Formula; Space group; Theory; Result; measured
ordered GaP0.5As0.5; P2_1/m; PET-OMAD-S (machine-learned potential); "lowest optical-branch frequency at the BZ center (negative for an imaginary mode) 48.49 cm^-1; isotropically averaged linear thermal expansion coefficient (TEC) at 300 K 7.293 10⁻⁶/K; Grüneisen constant γ at 300 K 0.815; isobaric heat capacity at 300 K 45.70 J/(mol K); entropy at 298.15 K 61.68 J/(mol K)"; GaP0.5As0.5 (alloy, F-43m): linear thermal expansion coefficient 5.91 10⁻⁶/K (lattice constant measurements)
Hf4C3; R-3m; DFT (r2SCAN); "ΔE_hull 36 meV/atom; E_coh 7.85 eV/atom; total DOS at the Fermi energy 0.37 per eV per atom; γ_band 6.09 mJ/(mol K²); mass density 12.51 g/cm³; energy of formation including the spin-orbit interaction -0.953 eV/atom"; -
InPO4; I4_1/amd; DFT-PBEsol; "⟨ε∞⟩ 3.475; isotropically averaged linear thermal expansion coefficient (TEC) at 300 K 6.395 10⁻⁶/K; CTE perpendicular to c at 300 K 8.163 10⁻⁶/K; αc at 300 K 2.858 10⁻⁶/K; Grüneisen constant γ at 300 K 1.041; isobaric heat capacity at 300 K 102.66 J/(mol K)"; -
ThSr2H8; Immm; DFT (r2SCAN); "Cv (T = 50 K) 35 J/(mol K); Cv (T = 100 K) 60 J/(mol K); Cv (T = 200 K) 91 J/(mol K); Cv (T = 298 K) 131 J/(mol K); Cv (T = 600 K) 213 J/(mol K); Cv (T = 1000 K) 249 J/(mol K)"; -
CrMn2AlC; P4/mmm; DFT (r2SCAN); "ΔE_hull 13 meV/atom; E_coh 4.38 eV/atom; total DOS at the Fermi energy 0.41 per eV per atom; γ_band 4.85 mJ/(mol K²); mass density 5.53 g/cm³"; -
AlTi2; P6_3/mmc; DFT (r2SCAN); "lowest optical-branch frequency at the BZ center (negative for an imaginary mode) 131.0 cm^-1; isotropically averaged linear thermal expansion coefficient (TEC) at 300 K 8.195 10⁻⁶/K; Grüneisen constant γ at 300 K 1.298; isobaric heat capacity at 300 K 69.54 J/(mol K); entropy at 298.15 K 77.49 J/(mol K)"; -
SnCa2O4; Pbam; DFT (r2SCAN); "average atomic volume at 300 K 13.19 Å^3/atom; mass density at 300 K 4.73 g/cm³; static bulk modulus 132 GPa; bulk modulus at 0 K 128 GPa; bulk modulus at 300 K 125 GPa; Cp at 300 K 141.4 J/(mol K)"; volume 13.02 Å³/atom (diffraction), bulk modulus 125 GPa (orthorhombic Pb2PtO4-type, 300 K, high-pressure synchrotron powder XRD)
Sc4RhCo2Hg; R-3m; PBEsol+DMFT; electronic specific-heat coefficient γ 16.160 mJ/(mol K²); -
CuAgF3; P-1; DFT (r2SCAN); "lattice vibrational entropy at 50 K 22.0 J/(mol K); lattice vibrational entropy at 100 K 58.0 J/(mol K); lattice vibrational entropy at 200 K 117.0 J/(mol K); lattice vibrational entropy at 298 K 159.5 J/(mol K); lattice vibrational entropy at 600 K 241.5 J/(mol K); lattice vibrational entropy at 1000 K 304.0 J/(mol K)"; -
PtRu3; Pm-3m; DFT (r2SCAN); "isotropically averaged linear thermal expansion coefficient (TEC) at 300 K 7.804 10⁻⁶/K; Grüneisen constant γ at 300 K 2.614; isobaric heat capacity at 300 K 99.24 J/(mol K); entropy at 298.15 K 131.12 J/(mol K)"; -
Ba2Te3; I41/amd; r2SCAN+rVV10; "ΔE_hull 78 meV/atom; E_coh 4.02 eV/atom; total DOS at the Fermi energy 0.65 per eV per atom; γ_band 7.65 mJ/(mol K²); mass density 5.86 g/cm³; energy of formation including the spin-orbit interaction -1.632 eV/atom"; -
ZnIrLa; Pnma; DFT (r2SCAN); "ΔE_hull 0.0 meV/atom; E_coh 4.86 eV/atom; total DOS at the Fermi energy 0.50 per eV per atom; γ_band 3.51 mJ/(mol K²); mass density 10.59 g/cm³; energy of formation including the spin-orbit interaction -0.657 eV/atom"; -